Formula, Symmetry, System, Theory, Remark, Result, observed
Na2HfSi2O7, P-1, Al on Hf's site, r2SCAN with HSE06 band edges, further charges may be stable, no. of unpaired electrons for defect charge 0 1; no. of unpaired electrons for defect charge -1 0.00, -
chalcopyrite MnGeAs2, -, on the r2SCAN structure, LAK, -, "calculated smallest direct band-gap energy Eg,dir 1.64 eV", -
Ba2Zn2Bi2O, P63/mmc, -, r2SCAN with spin–orbit coupling, "The undoped crystal's own electrons and holes change the coefficient by 10 μV/K or more up to 10¹⁸ per cm³ at 300 K, up to 10¹⁹ at 600 K and up to 10²⁰ at 900 K, and the second set's often at heavier doping and lower temperature too. Those values, of which some even have their sign reversed, hang on the gap, and on giving electrons and holes the same relaxation time. r2SCAN can close a real gap", intrinsic thermopower at 300 K with a scattering rate proportional to the density of states 13 uV/K; intrinsic thermopower at 600 K with a scattering rate proportional to the density of states 6 uV/K, -
B3 Ca5 F1 O9, Cm, point defect F_{i}, r2SCAN with HSE06 band edges, further charges may be stable, no. of unpaired electrons for defect charge 0 1; no. of unpaired electrons for defect charge -1 0.00, -
Br4 Cr1 Li1, P2/m, -, r2SCAN+rVV10, -, cell volume per atom 24 Å³/atom, -
N1 P1 S2 Sc4, P2/m, -, DFT (r2SCAN), -, mean imaginary part of the interband dielectric function from 800 to 2500 nm 12, -
As4 Ga2 Si1 Zn1, I-42m, conduction electrons, HSE06 with spin–orbit coupling, -, peak thermoelectric power factor per relaxation time at 300 K 17 ×10¹⁰ W/(m K² s); peak thermoelectric power factor per relaxation time at 600 K 59 ×10¹⁰ W/(m K² s); peak thermoelectric power factor per relaxation time at 900 K 110 ×10¹⁰ W/(m K² s), -
Al6 Cu6 Hf1, Immm, -, DFT (r2SCAN), -, wavelength of the reflectance dip 410 nm; reflectivity at the dip 53 %, -
O6 Pt1 Si1 Sr2, I4/m, -, DFT (PBEsol), -, stiffness matrix element C33 237.6 GPa; stiffness matrix element C44 51.39 GPa; ν (Hill average) 0.335; polycrystalline longitudinal sound velocity 6.168 km/s; transverse acoustic velocity vT in polycrystalline form 3.072 km/s; Debye temperature ΘD from the average sound velocity 461.1 K, -
Cs2Se, Pnma, -, r2SCAN+rVV10, -, linear pressure coefficient of Eg 229 meV/GPa; calculated hydrostatic deformation potential of the gap (dE_g/dlnV) -2.96 eV; calculated dE_g^dir/d ln V -3.99 eV; bulk modulus (K) 12.9 GPa, -
calcite-type CrBO3, -, -, DFT (r2SCAN), -, B0 215 GPa, -
Cu6 Pb1 Te8 W1, F-43m, -, PET-OMAD-S (machine-learned potential), -, wavenumber of the lowest-lying optical phonon at the Brillouin zone centre (negative if imaginary) 30.28 cm⁻¹, -
C2 Mo3 N2 Nb1, P-3m1, -, DFT (PBEsol), -, cell volume per atom 10 Å³/atom, -
Au1 Mg2 Rh1(1 1 0) surface, P4/mmm, 9.1 Å film, WC, doubtful, work function Φ 4.1 eV, -
Pb3 S4 Sn1, C2/m, -, DFT (PBEsol), -, cell volume per atom 25 Å³/atom, -
Co1 Mn3 Si4, R3, -, DFT (r2SCAN), -, dNN(Co–Si) 2.25 Å; dNN(Mn–Si) 2.32 Å, -
O5 Ta2, Cm, "point defect Nb_{Ta}, site 2a at 0.48 0 0.45", hybrid DFT (HSE06), -, (−/0) acceptor level above the valence band 4.19 eV; (−/0) acceptor level below the conduction band 0.44 eV, -
Cu1 O1 Sc3, P4/mbm, -, DFT (r2SCAN), -, rigidity modulus 68.7 GPa; Young's modulus 171 GPa; Poisson's ratio ν 0.24; calculated density 4.44 g/cm³; bulk modulus (K) 112 GPa; universal elastic anisotropy (AU) 0.03, -
Br6 K2 Te1, I4/m, -, GW (G0W0@r2SCAN), -, calculated bandgap 3.8 eV, Br6 K2 Te1 (P21/c): optical gap = 2.17 eV (optical)
Al1 Be2 Zr2, P4/mbm, -, DFT (r2SCAN), -, Zr 4d projected DOS at the Fermi level (states/eV per Zr atom) 0.80; Al 3p projected DOS at the Fermi level (states/eV per Al atom) 0.13, -
C22H24N4O4Zn, P-1, -, r2SCAN+rVV10, -, 44 component of the elastic stiffness tensor in Voigt notation 6.7 GPa; 55 component of the elastic stiffness tensor in Voigt notation 15.6 GPa; 66 component of the elastic stiffness tensor in Voigt notation 8.7 GPa; 14 component of the elastic stiffness tensor in Voigt notation -1.3 GPa; 15 component of the elastic stiffness tensor in Voigt notation -14.3 GPa; 16 component of the elastic stiffness tensor in Voigt notation 5.3 GPa, -
N2 Sr1 Zn2, P-3m1, -, DFT (r2SCAN), -, "aa component of the lattice thermal conductivity tensor at 300 K (BTE with r2SCAN force constants) 8.43 W/(m·K); b-axis lattice thermal conductivity at 300 K from the Boltzmann transport equation with r2SCAN 8.43 W/(m·K); phonon thermal conductivity along the c axis at 300 K from r2SCAN Boltzmann transport calculations 8.93 W/(m·K); phonon mean free path at 50% cumulative lattice thermal conductivity at 300 K (BTE, r2SCAN) 31.0 nm; direction-averaged phonon thermal conductivity of the isotopically pure crystal at 300 K from the Boltzmann transport equation with r2SCAN 8.80 W/(m·K); four-phonon contribution to the total scattering rate of heat-carrying phonons at 300 K (BTE, r2SCAN) 7.3 %", -
Ba2 Se4 Zr1, I4/mmm, -, r2SCAN and r2SCAN+rVV10, -, high-frequency dielectric constant 7.63; vibrational part of the static dielectric constant 41.5; index of refraction (n) 2.76; birefringence 0.218; below-gap reflectance 0.219; electronic polarizability volume 35.9 Å³ per formula unit, -
Hf1 P1 Ti2, Cmcm, -, DFT (r2SCAN), -, wavelength of the reflectance dip 520 nm; reflectivity at the dip 45 %, -
monolayer phosphorene on Ti2CCl2, -, -, r2SCAN+rVV10 with HSE06 band edges, "this method failed a lab check: a barrier's change between two contacts, against spectra", n-type Schottky barrier 0.815 eV; p-type Schottky barrier 0.702 eV, -
Ba1 In4 Se7, Pmn21, -, DFT (r2SCAN), -, cell volume per atom 31 Å³/atom, -
PtSi(011)/BaO2(110) interface, -, -, r2SCAN+rVV10, -, d_min (film–substrate) 1.60 Å; interfacial dipole energy 3.29 eV, -
S5 Se1 Sr6, C2/m, -, r2SCAN+rVV10, -, mean onsite force constant of the strontium atoms 85 N/m; mean onsite force constant of the selenium atoms 88 N/m; mean onsite force constant of the sulfur atoms 79 N/m, -
Bi2 Mg1 Se4, R-3m, point defect Li_{Mg}, hybrid DFT (HSE06), -, (−/0) acceptor level above the valence band 0.00 eV; (−/0) acceptor level below the conduction band 1.20 eV, -
LiTlAgCl5, C2/c, -, r2SCAN+rVV10, -, Vzz(Li) 0.033 ×10²¹ V/m²; (Vxx − Vyy)/Vzz at the Li site 0.01; magnitude of CQ(Li) 0.032 MHz; highest nuclear quadrupole resonance frequency of lithium 0.016 MHz; Vzz(Tl) -6.76 ×10²¹ V/m²; (Vxx − Vyy)/Vzz at the Tl site 0.74, -
In2 Rh1 Yb1, Cmcm, -, DFT (r2SCAN), -, average volume of ytterbium atoms by Bader partitioning 17.2 Å^3; average volume of rhodium atoms by Bader partitioning 23.1 Å^3; average volume of indium atoms by Bader partitioning 23.2 Å^3, -
Be1 Br20 Cs8 Zr6, Fm-3m, -, r2SCAN+rVV10, -, energy above the convex hull 0.0 meV atom⁻¹; cohesive energy of the solid 3.93 eV per atom; calculated density 4.27 g/cm³, -